When Au₈Cu₃ (C2/m) is calculated with r²SCAN, the colour CIELAB (L*) is 83, the colour CIELAB (a*) is 3, the colour CIELAB (b*) is 11 and the colour CIELAB (C*) is 11. When SrMn5As3 (Cmcm) is calculated with r²SCAN, the net magnetic moment is 0.0 μB per atom. When bismuth (I4/mmm) is calculated with r2SCAN+rVV10, the volume is 34 Å³ per atom. In experiments on Bi (R-3m), the volume is 34.99 Å³/atom (4 K, diffraction). We ran r2SCAN+rVV10 on F-43m CuI(110) on Fd-3m MgSc2S4(110) and found that its work of separation is 0.51 J/m², its shortest distance across is 2.18 Å and its interface dipole is 0.64 eV. When C₂₄H₂₀ClNO₂Se₂ (P-1) is calculated with vdW-DF-cx (remark: doubtful), the hole mass (harmonic mean over directions) is 5.715 m_e. We ran r2SCAN+rVV10 on amorphous 29.9La₂O₃–48.1HfO₂–22.1ZrO₂ (mol%) (remark: a learned potential made the glass; this method failed its lab check; its conductivities tend to be low) and found that its Allen-Feldman thermal conductivity at 300 K is 0.780 W/(m K) and its thermal diffusivity at 300 K is 0.337 mm²/s. We ran GGA-PBEsol on Sn₂PbBa₂O₇ (I4/mmm) (at 10 GPa) and found that its mean electron effective mass is 0.58 electron masses. We ran GGA-PBEsol on CoFeTa₂TiGeC₃ (P4mm) and found that its net magnetic moment is 0.0 μB per atom. When Hᵢ in InIrZrMg (F-43m) is calculated with HSE, the transition level above valence band (+1/0) is 1.09 eV and the transition level below conduction band (+1/0) is 0.01 eV. We ran GGA-PBEsol on Cu₂Pd₈Fe (C2/m) (biaxially strained by +2% in the (001) plane, cell otherwise fixed) (remark: doubtful) and found that its energy relative to the unstrained cell is 14.23 meV/atom. When a freestanding sheet of MoSSe (R3m) (1 ML) is calculated with HSE06+BSE, the binding energy of the lowest direct exciton is 0.520 eV and the energy of the lowest bright exciton is 1.657 eV. When Co₈Nb₃Zr (P3m1) is calculated with r2SCAN+SOC, the spin magnetisation is 0.89 T. We ran r2SCAN+SOC on Ag₅ScSi (P4/mmm) and found that its volume is 18 Å³ per atom. When V2CrRh9 (P4/mmm) is calculated with r²SCAN, the elastic constant (C11) is 412 GPa, the elastic constant (C12) is 182 GPa, the elastic constant (C13) is 184 GPa, the elastic constant (C33) is 415 GPa, the elastic constant (C44) is 198 GPa and the elastic constant (C66) is 203 GPa. When In₂AsP (P-4m2) is calculated with HSE, the theoretical least direct gap is 0.83 eV, the density is 5.15 g/cm³ and the energy above competing phases is 7 meV/atom. When FeLa₄O₈ (Cmmm) is calculated with r2SCAN+U, the nearest neighbours (Fe–O) is 1.80 Å and the nearest neighbours (La–O) is 2.29 Å. We ran r²SCAN on SrGeP₂ (I-42d) and found that its field gradient Vzz (Sr) is 5.93 ×10²¹ V/m², its field gradient's asymmetry (Sr) is 0.00, its quadrupole coupling size (Sr) is 43.7 MHz, its highest NQR line (Sr) is 7.29 MHz, its field gradient Vzz (Ge) is 6.06 ×10²¹ V/m² and its field gradient's asymmetry (Ge) is 0.00. We ran r²SCAN on AuCa₂Ge₂ (C2/m) and found that its permittivity at 633 nm (ε1) is 9.9 and its permittivity at 633 nm (ε2) is 15. We ran GGA-PBEsol on Pt₂CoRh₂₁ (Immm) and found that its formation energy is 0.0 eV per atom. We ran r2SCAN+U on MoNbCa₂O₆ (C2/m) and found that its electrons per atom (filled shells, Nb 4d) is 2.6, its band centre from the valence band top (filled shells, Nb 4d) is -5.37 eV, its electrons per atom (filled shells, Mo 4d) is 4.1, its band centre from the valence band top (filled shells, Mo 4d) is -3.08 eV, its electrons per atom (filled shells, O 2p) is 5.1 and its band centre from the valence band top (filled shells, O 2p) is -3.92 eV. We ran r2SCAN with HSE06 band edges on Er₅Ga₃ on top of AlN (0001) (remark: this method failed its lab check; 4f levels left out) and found that its electron barrier is 2.45 eV and its hole barrier is 3.16 eV. When Cr₅B₃ (I4/mcm) (at 3 GPa) is calculated with r2SCAN-L, the density of states within about 0.4 eV of the Fermi level is 0.814 states/eV per atom. When AlGa₂InAs₄ (P-42m) is calculated with DD-RSH-CAM, the theoretical band gap is 1.3 eV. We ran r²SCAN on Cu₂SiS₃ (Cmc2₁) (remark: signs depend on the cell's orientation) and found that its piezoelectric strain coefficient (d15) is -0.9 pC/N, its piezoelectric strain coefficient (d24) is 1.5 pC/N, its piezoelectric strain coefficient (d31) is 0.2 pC/N, its piezoelectric strain coefficient (d32) is -1.0 pC/N and its piezoelectric strain coefficient (d33) is -0.4 pC/N.